DFT results

crystal; symmetry; system; theory; remark; result; experimental value
HfTiIr2Sb2; Pm; -; DFT (r2SCAN); -; "average volume of hafnium atoms by Bader partitioning 14.0 Å³; average volume of titanium atoms by Bader partitioning 10.9 Å³; average volume of iridium atoms by Bader partitioning 24.8 Å³; average volume of antimony atoms by Bader partitioning 22.9 Å³"; -
CdO; -; (110) film, ≈11-Å-thick layer; HSE03; doubtful: this k-mesh is coarse for a metal; electron affinity χ 4.2 eV; -
CSO3ClF3; P21/c; -; r2SCAN+rVV10; -; "number of 2p electrons per oxygen atom in filled states 4.7; occupied O 2p band center relative to the valence band maximum -2.82 eV; number of 2p electrons per fluorine atom in filled states 5.3; occupied F 2p band center relative to the valence band maximum -4.48 eV"; -
RbNdTe2; R-3m; electrons; hybrid DFT (HSE06); -; "(S²σ/τ)_max at T = 300 K 13 ×10¹⁰ W/(m K² s); (S²σ/τ)_max at T = 600 K 35 ×10¹⁰ W/(m K² s); (S²σ/τ)_max at T = 900 K 62 ×10¹⁰ W/(m K² s)"; -
Sr2AgIn3; Cm; -; DFT (r2SCAN); -; "ρ 6.06 g cm⁻³; decomposition energy ΔEd (compound minus competing phases) 9 meV/atom; crystal binding energy relative to isolated atoms 2.81 eV atom⁻¹; total density of states (TDOS) at EF 0.50 per eV per atom"; -
h-BN-type MgO; -; -; PET-OMat-S (machine-learned potential); -; mean atomic volume 11 Å³ per atom; MgO (Fm-3m): volume 9.33 Å³/atom (diffraction)
TaTiSi; P4/nmm; -; MACE-MPA-0 (machine-learned potential); -; softest optical mode frequency at q = 0 (negative if unstable) 117.2 cm⁻¹; -
TlMgUBr6; P-31c; -; r2SCAN+U shifted to the HSE06 gap; -; "direct absorption edge (α = 1 μm⁻¹) 3.00 eV; calculated offset of the absorption onset above the band gap 0.09 eV; direct absorption edge (α = 10 μm⁻¹) 3.29 eV; linear absorption coefficient (direct transitions, 589 nm) 0.00 per μm; limiting efficiency of a 0.5-micrometre-thick solar cell based on the direct absorption spectrum 4.5 %"; -
AgCuIn2Se4; I-42m; electrons; r2SCAN + spin-orbit coupling; The undoped crystal's own electrons and holes change the coefficient by 10 μV/K or more up to 10¹⁸ per cm³ at 300 K, up to 10¹⁹ at 600 K and up to 10¹⁹ at 900 K, and the second set's often at heavier doping and lower temperature too. Those values hang on the gap, and on giving electrons and holes the same relaxation time. r2SCAN usually makes a gap too narrow. HSE06 gives these bands a gap of 0.59 eV; "(S²σ/τ)_max at T = 300 K 0.62 ×10¹⁰ W/(m K² s); (S²σ/τ)_max at T = 600 K 2.7 ×10¹⁰ W/(m K² s); (S²σ/τ)_max at T = 900 K 6.9 ×10¹⁰ W/(m K² s)"; -
palladium (100) (Fm-3m) contact to indium vanadate (010) (Cmcm), lattice match 2; -; -; r2SCAN+rVV10 with HSE06 band edges; this method failed a lab check: a barrier's change between two metals on one substrate; "electron injection barrier 1.87 eV; hole injection barrier 2.78 eV"; -
LaYCo4B4; P4/mmm; -; DFT (r2SCAN); -; "CIE 1976 lightness 75; redness (a*) 0.00; b* (CIELAB color) 9; C* value in CIELAB color space 9"; -
BaMg2Sb2; C2/c; neutral Mg-on-Sb antisite, 40-atom cell; DFT (PBEsol); doubtful; calculated max. energy gap near EF 0.357 eV; -
HgGaAlTe2Se2; C2; -; r2SCAN+rVV10; -; "hole effective mass at 8 degrees from the crystallographic a direction 0.19 mₑ; mh* (∥ b) 0.71 mₑ; hole eff. mass (8° from ab-plane normal) 1.9 mₑ"; -
orthorhombic BaSi2; Pnma; T = 300 K; DFT (r2SCAN); -; "phononic part of the thermal conductivity for heat flow along the crystallographic a axis 1.3 W/m·K; κph ∥ b 1.6 W/m·K; κL along c 1.4 W/m·K"; thermal conductivity 1.55 W/(m K) (293 K), thermal conductivity 1.6 W/(m K) (polycrystal, 295 K)
Si2H6Zn; P21/c; -; r2SCAN+D3(BJ); -; me* 0.50 mₑ; -
LaAgInGa2; Imm2; -; DFT (PBEsol); -; formation energy per atom -0.5 eV atom⁻¹; -
Sc3In3Ga2N8; P2/m; -; DFT (PBEsol); -; calculated Eg (direct) 1.591 eV; -
Bi6SeO12; R-3; -; DFT (r2SCAN); -; "average volume of bismuth atoms by Bader partitioning 18.9 Å³; average volume of selenium atoms by Bader partitioning 6.8 Å³; average volume of oxygen atoms by Bader partitioning 13.9 Å³"; -
spinel-type K2Hg(CN)4; -; -; HSE06+D3; -; calculated band gap 7.5 eV; -
Pd2PtBi6; P-31m; -; r2SCAN+rVV10; -; "Bi-site Vzz 17.1 ×10²¹ V/m²; electric field gradient asymmetry η at the bismuth nucleus 0.07; absolute value of the nuclear quadrupole coupling constant of bismuth 175 MHz; highest nuclear quadrupole resonance frequency of bismuth 29.1 MHz"; -
Mg2Ir3Si; Cmmm; -; DFT (r2SCAN); -; "unscreened Drude plasma energy 5.84 eV; lowest unscreened intraband plasma energy over electric-field directions 5.51 eV; position of the lowest plasmon resonance 20.46 eV; solar absorptance at zero transmittance 43 %; fraction of daylight transmitted by a 10-nm-thick film 30 %; energy width ΔE of the hyperbolic window 0.00 eV"; -
Rb2Ni(H2P2O7)2·2H2O; P-1; T = 300 K; r2SCAN+U; -; v_median of heat-carrying phonons 2.1 km/s; -
MnCo4Ga5; P4/mmm; (001)-oriented surface, outermost layer half a plane of Mn, subsurface Ga; DFT (r2SCAN); -; surface energy γ 1.5 J/m^2; -
BaY2O4; Fd-3m; -; GAM; -; calculated band gap 3.3 eV; -
Co4PtPd2Ni3; P4mm; -; EAM (force field); -; "Voigt–Reuss–Hill shear modulus 59.58 GPa; Hill-averaged Young's modulus 161.3 GPa; c11 279.1 GPa; c12 118.6 GPa; c13 166.9 GPa; c33 201.3 GPa"; -
NiAuF5; C2/c; -; r2SCAN+U shifted to the HSE06 gap; -; "index of refraction at 33° to the a-axis for a wavelength of 589 nm 1.60; refractive index at 589 nm at 39° to the c axis 1.88; refractive index at 589 nm for light polarized along b 1.97"; -
FrRb4Au5; P4/mmm; -; r2SCAN shifted to the HSE06 gap + spin-orbit coupling; -; "zero-frequency electronic refractive index 2.57; ε∞ 6.59; refractive index at 589 nm 3.22; birefringence in the long-wavelength limit 0.039; birefringence value (Δn) at λ = 589 nm 0.006; direct absorption edge (α = 1 μm⁻¹) 1.53 eV"; -
La4ZnN2; Cmcm; -; DFT (r2SCAN); -; "N-site Vzz 1.23 ×10²¹ V/m²; electric field gradient asymmetry η at the nitrogen nucleus 0.42; absolute value of the nuclear quadrupole coupling constant of nitrogen 0.609 MHz; highest nuclear quadrupole resonance frequency of nitrogen 0.521 MHz"; -
C12H17N3O7; P-1; -; r2SCAN+rVV10; -; "number of 2p electrons per nitrogen atom in filled states 3.4; occupied N 2p band center relative to the valence band maximum -5.65 eV"; -
Ga2AlAs2P; P3m1; -; PET-OMAD-S (machine-learned potential); -; "Voigt–Reuss–Hill shear modulus 37.91 GPa; Hill-averaged Young's modulus 96.13 GPa; c11 124.0 GPa; c12 48.87 GPa; c13 31.98 GPa; c33 147.4 GPa"; -
HgCd2S2Se; Imm2; -; DFT (r2SCAN); -; "directional harmonic mean hole mass ⟨1/mh*⟩⁻¹ 0.215 mₑ; Voigt–Reuss–Hill shear modulus 15.42 GPa; Hill-averaged Young's modulus 42.45 GPa; Hill-averaged Poisson ratio 0.376; speed of sound (longitudinal, polycrystalline) 3.635 km/s"; -
Na4CaSc(PO4)3; R3c; -; a hybrid's calculation of manganese's light (HSE06 ΔSCF on r2SCAN+U's structure, scaled to measurement); -; photon energy of Mn(II) emission 2.03 eV; -